First-principles data

| Formula | Space group | System | expt. | Theory | Remark | Result |
|---|---|---|---|---|---|---|
| AgScS$_2$ | R3m | - | - | r2SCAN shifted to the HSE06 gap | - | n(E ⊥ c) at 589 nm 2.92; refractive index at 589 nm for light polarized along c 2.91 |
| MgCdSe$_2$ | P$\bar{4}$m2 | +1.5% biaxial strain in (100), no Poisson relaxation | - | r2SCAN | - | static ε$_r$ 8.5 |
| Ta4NbGe3 | I4/mcm | - | - | r2SCAN | - | free-carrier plasma frequency 2.49 eV; r.m.s. Fermi speed 3.04 ×10⁵ m/s; product of resistivity and mean free path 26.8 ×10⁻¹⁶ Ω m²; minimum plasma energy ħω_p 2.23 eV; ħω_p (max) 2.95 eV; resistivity × MFP along the best axis 21.7 ×10⁻¹⁶ Ω m² |
| SrZnGeS$_4$ | I$\bar{4}$ | - | - | r2SCAN | - | hole conductivity effective mass (directional harmonic mean) 1.483 m0 |
| FeCo$_5$Li$_2$ | I4/mmm | -2.4% strain applied along the [100] axis | - | MS0 | - | magnetization M 1.35 μB per atom |
| Ba$_2$Nb$_5$O$_9$(001) on top of cubic TaN(100) | - | - | - | r2SCAN+rVV10 | - | work of separation 1.33 J m⁻²; closest atomic contact across the interface 2.36 Å; Φ(Ba$_2$Nb$_5$O$_9$) − Φ(TaN) -0.0513 eV |
| SnMoO$_2$ | P2/c | - | - | r2SCAN+U+rVV10 | - | average phonon frequency of the Sn atoms 97 cm⁻¹; average phonon frequency of the Mo atoms 215 cm⁻¹; average phonon frequency of the O atoms 419 cm⁻¹ |
| B8 aluminum arsenide | - | T = 300 K | AlAs (F-43m): thermal conductivity = 91 W/(m K) (300 K, handbook value); AlAs (zincblende, F-43m): thermal conductivity = 0.8 W/(cm K) | r2SCAN | metallic, and in good metals electrons carry most of the heat; the lattice part leaves out scattering by electrons, so may be too high | electron thermal conductivity k$_e$ at 300 K (WF law) 19 W/mK; a-axis lattice thermal conductivity 3.8 W/mK; lattice thermal conductivity κ$_l$ in the b direction 3.8 W/mK; c-axis lattice thermal conductivity 5.9 W/mK |
| Ag2Zn | I4/mmm | +2.4% biaxial strain in the (100) plane | - | HSE12s | - | frequency of the lowest Γ-point optical mode (negative values denote imaginary frequencies) 75.81 cm⁻¹ |
| BaCaPdGa | R3m | - | - | PBEsol | - | basal-plane resistivity scaling figure of merit (ρ$_{0λ}$) 15.64 10⁻¹⁶ Ω m²; ρλ along the c-axis 31.90 10⁻¹⁶ Ω m²; Voigt-Reuss-Hill Poisson ratio ν$_{VRH}$ 0.333; polycrystalline P-wave velocity 2.696 km/s; isotropic aggregate V$_S$ 1.349 km/s; Debye temperature derived from elastic moduli 142.4 K |
| La$_2$Pt$_5$B | I4mm | - | - | r2SCAN | metallic, and in good metals electrons carry most of the heat | B/G 3.97; compressional wave velocity 3.79 km/s; transverse elastic wave velocity v$_t$ 1.65 km/s; mean sound speed 1.86 km/s; Debye temp. 205 K; κ$_L$,min 0.54 W/mK |
| LaNiPdSi$_2$ | I$\bar{4}$m2 | - | - | r2SCAN | - | Re ε$_r$ at 633 nm wavelength 1.3; imaginary part of the dielectric constant at a wavelength of 633 nm 9.4 |
| Er5Si3 on Si(111), with segregated Li | - | - | - | r2SCAN | - | specific interface energy γ$_i$ 0.47 J m⁻² |
| La$_2$AsN | P2/c | - | - | HSE06 | - | calculated bandgap 0.74 eV |
| rutile zinc fluoride | P4$_2$/mnm | valence-band holes | - | HSE06+SOC | - | peak relaxation-time-normalized power factor at 300 K 72 ×10¹⁰ W/(m K² s); peak relaxation-time-normalized power factor at 600 K 100 ×10¹⁰ W/(m K² s); peak relaxation-time-normalized power factor at 900 K 120 ×10¹⁰ W/(m K² s) |
| MgHg$_2$CdSe$_4$ | I$\bar{4}$2m | - | - | r2SCAN | - | r2SCAN electron-phonon coupling constant λ at a doping of 0.1 holes per atom 0.30; r2SCAN ω$_{ln}$ for hole doping of 0.1 per atom 5.6 meV; r2SCAN superconducting transition temperature from anisotropic theory with 0.1 holes per atom 0.0 K; superconducting T$_c$ at 0.1 holes/atom (r2SCAN) 0.0 K |
| perovskite CaSnO$_3$(010) on top of AlInAs$_2$(100) [zincblende (110)], coincidence cell 3 | - | - | - | r2SCAN+rVV10 | - | work of separation 1.67 J m⁻²; closest atomic contact across the interface 1.72 Å; interfacial dipole -0.730 eV |
| Sr$_2$InTaO$_6$(121) surface | I4/m | - | - | r2SCAN | - | surface energy γ 1.39 J m⁻² |
| Zr$_2$TiAu | P4/mmm | - | - | PBEsol | - | elastic stiffness constant C$_{13}$ 119.8 GPa; elastic stiffness constant C$_{33}$ 151.5 GPa; elastic stiffness constant C$_{44}$ 76.87 GPa; Voigt-Reuss-Hill Poisson ratio ν$_{VRH}$ 0.351; polycrystalline P-wave velocity 4.439 km/s; isotropic aggregate V$_S$ 2.127 km/s |
| Y$_2$ZrPt$_2$ | P4/mbm | - | - | r2SCAN | - | V$_{zz}$(Y) -6.75 ×10²¹ V/m²; asymmetry parameter of the electric field gradient at Y 0.48; V$_{zz}$(Zr) 9.73 ×10²¹ V/m²; asymmetry parameter of the electric field gradient at Zr 0.00; modulus of the zirconium nuclear quadrupole coupling e²Qq/h 41.4 MHz; position of the highest-frequency peak in the zirconium NQR spectrum 12.4 MHz |
| Ba$_7$Cl$_2$F$_{12}$ | P$\bar{6}$ | valence-band holes | - | r2SCAN+SOC | The holes are so heavy that they may hop rather than move in bands, which the calculation assumes | thermopower at 600 K for a doping level of 1e+18 cm⁻³ 750 μV K⁻¹; thermopower at 600 K for a doping level of 1e+19 cm⁻³ 552 μV K⁻¹; thermopower at 600 K for a doping level of 1e+20 cm⁻³ 353 μV K⁻¹; thermopower at 600 K for a doping level of 1e+21 cm⁻³ 159 μV K⁻¹ |
| Tl3YBi2Se6 | C2/m | - | - | r2SCAN+rVV10 | - | Bi 6p electron count per atom (filled states) 2.3; Se 4p electron count per atom (filled states) 4.6; normalized first moment of the occupied Se 4p projected density of states about the VBM -2.36 eV |
| LaCu$_2$AlS$_4$ | I222 | - | - | r2SCAN | - | La 5d electron count per atom (filled states) 1.7; La 4f electron count per atom (filled states) 0.2; normalized first moment of the occupied La 4f projected density of states about the VBM -3.26 eV; Cu 3d electron count per atom (filled states) 9.7; normalized first moment of the occupied Cu 3d projected density of states about the VBM -2.79 eV; Al 3p electron count per atom (filled states) 1.6 |
| LaMgCuAu | F$\bar{4}$3m | - | - | r2SCAN | - | formation energy from the elements -0.42 eV atom⁻¹ |